C₆H₁₆CdN₂O₁₁ [C2/c] was studied in r2SCAN+rVV10, where its ΔE_hull equals 83 meV/atom, its cohesive energy (E_coh) equals 4.37 eV/atom and its density equals 2.18 g cm⁻³.
The (10-11) surface of MoHg7As7P6 [R3] was studied in r2SCAN+rVV10 (remark: perhaps lowered by a distortion), where its surface energy per unit area equals 0.4 J m-2.
Within HSE06, an oxygen-on-fluorine antisite (OF) in Rb₂MoO₂F₄ [Ama2] (crystallographic site 4b, atomic coordinates (0.25, 0.02, 0.46)) (remark: further charges may be stable) is found to have a charge-state transition level (-/0) referenced to the VBM of 2.30 eV and a charge-state transition level (-/0) under the CBM of 2.82 eV.
Within r2SCAN+rVV10, the (001) La₂BiN surface [P4/nmm] (La termination above Bi) is found to have a mean tensile surface stress (τ_11 + τ_22)/2 of 0.5 N/m.
K2BaSbF [P4/mmm] was studied in HSE06, where its theoretical smallest direct gap equals 1.15 eV, its theoretical band gap in the presence of spin-orbit coupling equals 0.93 eV and its theoretical spin-orbit-corrected direct band-gap energy equals 0.93 eV.
the (110) Ti₄TaRu₅ surface [P4/mmm] (slab thickness = 8.7 Å) was studied in r2SCAN, where its work function equals 4.6 eV.
Within r2SCAN+rVV10 with HSE06 band edges, a fluorine atom occupying a tellurium lattice site (FTe) in ScSb₃Te₆ [R3̄m] (9e site at (0.5, 0, 0), most favorable growth conditions for the defect) is found to have a formation energy at the VBM for charge state +1 of 1.32 eV and a formation energy at the VBM for charge state -1 of 2.58 eV.
Within HSE06, Lu2MgSe4 [Fd-3m] is found to have a clamped-ion dielectric permittivity ε(∞) of 5.51, an optical refractive index of 2.35, a refractive index anisotropy (Δn) of 0.000, a reflectivity below the band gap of 0.162 and a clamped-ion polarisability of 26.6 Å³ per formula unit.
Within r2SCAN, the (100) surface of In2AlN3 [Cmc21] is found to have a surface energy per unit area of 1.7 J m-2.
A nitrogen atom occupying an oxygen lattice site (NO) in Bi₂CuSbO₆ [P2₁/c] (site multiplicity 4, Wyckoff letter e, coordinates 0.36 0.05 0.23) was studied in r2SCAN with HSE06 band edges (remark: further charges may be stable), where its number of unpaired electrons (q = 0) equals 1 and its number of unpaired electrons (q = -1) equals 0.00.
CsSn₂Cl₅ [I4/mcm] was studied in r2SCAN+rVV10, where its formation enthalpy equals -1.5 eV/atom.
ScPt₂Sn [P4/mmm] was studied in PBEsol, where its density of states N(E) averaged over approximately E_F ± 0.2 eV equals 0.505 states/eV per atom, its avg. Fermi velocity v_F equals 5.262 10⁵ m/s, its elastic stiffness constant C11 equals 207.8 GPa, its elastic stiffness constant C12 equals 103.3 GPa, its elastic stiffness constant C13 equals 153.8 GPa and its elastic stiffness constant C33 equals 208.3 GPa.
Within LDA, ZrMoSi [I4/mmm] (remark: doubtful: it includes the strain energy of another functional's geometry) is found to have a formation enthalpy of -0.7 eV/atom.
Within r2SCAN+rVV10, the (1̄11) barium hexafluoroantimonate surface [P1̄] (F termination above half a plane of F, F, Sb, F, 2 F and Ba) is found to have a surface energy per unit area of 0.3 J m-2.
Experiment gives V2O5 (Pmmn) an optical gap of 2.38 eV (orthorhombic layered (Pmmn), optical reflectance). Within HSE06, α-vanadia is found to have a theoretical bandgap of 3.2 eV.
Within PBEsol, a copper atom occupying a germanium lattice site (CuGe) in MnGaGe [P4/nmm] (on 1 of 8 sublattice sites) is found to have a density of states N(E) averaged over approximately E_F ± 0.4 eV of 0.436 states/eV per atom, a spin polarization around the Fermi energy of -21.61 % and a maximum local spin moment of 2.014 μ_B.